First-principles data

Crystal  Space group  Case  measured  Method  Remark  Enthalpy of formation [eV per atom]
Hg2SSe  P3m1  -  -  LDA  -  -0.20
CeN  Fm$\bar{3}$m  -  formation enthalpy = -78.2 kcal/mol (298 K)  PBE  -  -1.46
Ru$_2$Ba$_2$O$_7$  C2  -  -  r²SCAN  -  -1.83
In$_3$Pt$_4$Pd$_2$Y$_3$  I4/mmm  -  -  r²SCAN  -  -0.96
Cs4AsI  Pmc21  -  -  r2SCAN+rVV10  -  -0.87
ZnMo6S8  P1  -  -  r²SCAN  -  -0.80
Li3MgTaO5  Cm  -  -  r²SCAN  -  -2.75
ordered Mg$_{0.5}$Hg$_{0.5}$S$_5$  C2/m  -  -  PBE+D3(BJ)  -  -0.12
AuLuGe  P6$_3$mc  -  -  r²SCAN  -  -0.77
AgBaTeF  P4/nmm  -  -  r2SCAN+rVV10  -  -2.21
Fe$_2$TmO$_4$  R$\bar{3}$m  -  -  r²SCAN  -  -2.41
orthorhombic lithium aluminum bromide  Cmcm, #63  -  -  rev-vdW-DF2  -  -1.29
BiGeTe$_3$  R$\bar{3}$  -  -  r2SCAN+rVV10  -  -0.19
Pd$_3$RbAs$_2$  C2/m  -  -  r2SCAN+rVV10  -  -0.45
ZrTe3  P21/m  -  -  r2SCAN+D4  -  -0.83
AgKCO$_3$  P$\bar{6}$  -  -  HSE06+D3  -  -1.33
YbOCl  Pmmn  -  YbOCl (R-3m): formation enthalpy = -962.1 kJ/mol (powder, average of published experimental values)  r2SCAN+rVV10  -  -3.07
Sb$_2$OS$_2$  P2$_1$/c  -  -  r2SCAN+D4  -  -0.65
In$_4$Ni  Ccce  -  -  PBEsol  -  -0.05
BiSb$_3$Se$_4$Te$_2$  Pm  -  -  r2SCAN+rVV10  doubtful: it includes the strain energy of another functional's geometry  -0.23
OsLiB  Pnma  no spin  -  r²SCAN  -  -0.09
LaPtGeSi2  P4/nmm  -  -  PBEsol  -  -0.85
SnCdCa$_2$S$_4$  I4/mmm  -  -  vdW-DF-cx  -  -1.40
Al$_2$InN$_3$  P6$_3$mc  -  -  r2SCAN+rVV10  -  -1.06
SnAuAg  R3m  -  -  r²SCAN  -  0.08
BaCeF6  R-3  -  -  r²SCAN  -  -4.06
HfZr3C4  P4/mmm  -  -  PET-MAD-S 1.6 (machine-learned potential)  -  -1.07
trigonal YbMn<sub>2</sub>Sb<sub>2</sub> (ytterbium manganese antimonide)  P-3m1  -  -  r2SCAN+rVV10  -  -0.61
OsMn$_2$Na$_3$O$_6$  C2/m  -  -  r2SCAN+U  -  -1.80
AuPd$_2$Lu  P4/mmm  -  -  r²SCAN  -  -0.92
CrUO6  I-4  -  -  r2SCAN+U  -  -2.37
Ga$_3$InO$_3$N$_2$  P6$_3$mc  -  -  r²SCAN  -  -1.35